[DFT-r2SCAN] tetragonal BaCaRhIn₂ (No. 123): average Bader volume of Ba = 32.7 Å³, average Bader volume of Ca = 16.3 Å³, average Bader volume of Rh = 27.5 Å³, average Bader volume of In = 35.3 Å³
[DFT-r2SCAN] tetragonal BaSc₂Ag₃ (No. 123), same cell size and shape as BaY₂Ag₃: ρ × λ parallel to the c axis = 31.07 10⁻¹⁶ Ω m²
[DFT-r2SCAN] trigonal BiGeTeO₆ (No. 163): magnitude of the Ge quadrupole coupling constant = 6.59 MHz, highest pure quadrupole resonance frequency of germanium = 1.10 MHz, electric field gradient Vzz at Te = 3.54 ×10²¹ V/m², asymmetry parameter of the electric field gradient at Te = 0.00, electric field gradient Vzz at O = -9.84 ×10²¹ V/m², asymmetry parameter of the electric field gradient at O = 0.39
[r²SCAN+rVV10 with HSE06 band edges] SiO₂(100) [I4̄2d]/cubic SrO(100): valence band offset Ev(SiO₂) − Ev(SrO) = -3.19 eV, conduction band offset Ec(SiO₂) − Ec(SrO) = -0.14 eV
[r²SCAN + spin-orbit coupling] tetragonal FeNi₃Pt₁₂ (No. 123): spin magnetization μ₀M = 0.50 T
[r²SCAN+rVV10] monoclinic ordered La₃BiTe₁.₅Se₀.₅ (No. 12): La 5d partial density of states at the Fermi level per eV per La atom = 0.62, La 4f partial density of states at the Fermi level per eV per La atom = 0.13, Bi 6s partial density of states at the Fermi level per eV per Bi atom = 0.003, Bi 6p partial density of states at the Fermi level per eV per Bi atom = 0.075, Te 5s partial density of states at the Fermi level per eV per Te atom = 0.003, Te 5p partial density of states at the Fermi level per eV per Te atom = 0.054
[DFT-r2SCAN] orthorhombic Ca₂Ag₄Al₅ (No. 69): electric field gradient Vzz at Ca = 2.33 ×10²¹ V/m², asymmetry parameter of the electric field gradient at Ca = 0.10, magnitude of the Ca quadrupole coupling constant = 2.30 MHz, highest pure quadrupole resonance frequency of calcium = 0.493 MHz, electric field gradient Vzz at Ag = -5.78 ×10²¹ V/m², asymmetry parameter of the electric field gradient at Ag = 0.00
[DFT-HSE06] CaNi2RuO6 (R3), Os substituting for Ru, 1 in 4: total spin moment per cell = 24 μ_B, maximum site-projected spin moment = 1.849 μ_B
[DFT-r2SCAN] tetragonal Ta₃B₂ (No. 127): electron-phonon coupling strength = 0.21, proportion of the total e-ph coupling strength λ carried by the three lowest-lying branches = 11 %, Tc = 0.00 K, Tc (anisotropic) = 0.00 K, electronic heat capacity coefficient renormalised by electron-phonon coupling = 3.5 mJ/(K² mol of formula units), DOS at EF summed over both spin channels = 0.25 per eV per atom
[r²SCAN+rVV10] orthorhombic CoTaTe₄ (No. 31) (remark: metallic, and in good metals electrons carry most of the heat): bulk/shear modulus ratio = 1.72, longitudinal sound velocity = 2.84 km/s, shear sound velocity = 1.63 km/s, average sound velocity = 1.81 km/s, Debye characteristic temperature = 183 K, κ_min = 0.39 W/m·K
[DFT-r2SCAN] orthorhombic NiAgIn₂ (No. 44) (remark: metallic, and in good metals electrons carry most of the heat): bulk/shear modulus ratio = 2.52, longitudinal sound velocity = 3.78 km/s, shear sound velocity = 1.92 km/s, average sound velocity = 2.16 km/s, Debye characteristic temperature = 241 K, κ_min = 0.60 W/m·K
[r²SCAN+rVV10] ZnGaAlTe3Se (P1): C24 = 3.2 GPa, C25 = 0.4 GPa, C26 = 2.9 GPa, C34 = 2.9 GPa, C35 = -3.6 GPa, C36 = 0.0 GPa
[DFT-HSE06] monoclinic HgTi(AsO₄)₂ (No. 12): theoretical minimum vertical gap between the valence and conduction bands = 4.13 eV, theoretical SOC-corrected band gap = 4.12 eV, theoretical direct gap Eg,dir with spin-orbit coupling included = 4.12 eV
[r²SCAN+rVV10] C16H28Cu4I4N4O2S2 (P-1): electric field gradient Vzz at O = -14.4 ×10²¹ V/m², asymmetry parameter of the electric field gradient at O = 0.29, magnitude of the O quadrupole coupling constant = 8.93 MHz, highest pure quadrupole resonance frequency of oxygen = 2.64 MHz, electric field gradient Vzz at S = -18.4 ×10²¹ V/m², asymmetry parameter of the electric field gradient at S = 0.68
[r²SCAN+rVV10] amorphous 60TiO₂–25Al₂O₃–15HfO₂ (mol%) (remark: a learned potential made the glass): harmonic heat capacity at 100 K = 0.194 J/(g K), harmonic heat capacity at 150 K = 0.323 J/(g K), harmonic heat capacity at 200 K = 0.432 J/(g K), harmonic heat capacity at 250 K = 0.517 J/(g K), harmonic heat capacity at 300 K = 0.581 J/(g K), harmonic heat capacity at 400 K = 0.667 J/(g K)
[AM05] orthorhombic MnCoBi₃ (No. 65), [001]–[010] shear strain: +5.4%: density of states N(E) averaged over approximately EF ± 0.2 eV = 0.591 states/eV per atom, spin polarization P close to the Fermi level = -4.20 %, maximum site-projected spin moment = 3.685 μ_B
[DFT-HSE06] CaB2C2 (I4/mcm), Si on B's site: transition level ε(1+/0) measured from the VBM = 0.97 eV, transition level ε(1+/0) measured down from the CBM = 0.03 eV
[DFT-r2SCAN] A15 iron (No. 223): bulk modulus B0 = 167 GPa; vs experiment: Fe (alpha (bcc), Im-3m): bulk modulus 164 GPa (powder, 298 K, X-ray diffraction in diamond anvil cell)
[DFT-r2SCAN] rhombohedral Mg₃NiSbTe₂ (No. 160), (112̄0) facet: adsorption energy of the undissociated H₂ molecule with the r²SCAN meta-GGA = -0.50 eV
[DFT-HSE06] CsZnAs (P63/mmc): theoretical minimum vertical band gap = 1.131 eV
[DFT-r2SCAN] Nb2Pd8Ga (Immm): Nb 4d partial density of states at the Fermi level per eV per Nb atom = 1.00, Pd 4d partial density of states at the Fermi level per eV per Pd atom = 0.19, Ga 4s partial density of states at the Fermi level per eV per Ga atom = 0.029, Ga 4p partial density of states at the Fermi level per eV per Ga atom = 0.17
[PBEsol+DMFT] orthorhombic ZrRhPdAu (No. 47): largest long-lived d-shell local moment in the paramagnetic state = 0.016 μ_B, largest instantaneous d-electron local moment = 1.175 μ_B, mass enhancement factor = 1.016
[DFT-r2SCAN] orthorhombic indium oxyfluoride (No. 70): C11 = 216 GPa, C12 = 130 GPa, C13 = 97.4 GPa, C22 = 247 GPa, C23 = 126 GPa, C33 = 272 GPa
[PET-OMat-S (machine-learned potential)] beta-thorium tetrachloride: volume per atom = 28.5 Å^3/atom; vs experiment: volume 26.98 Å³/atom (diffraction)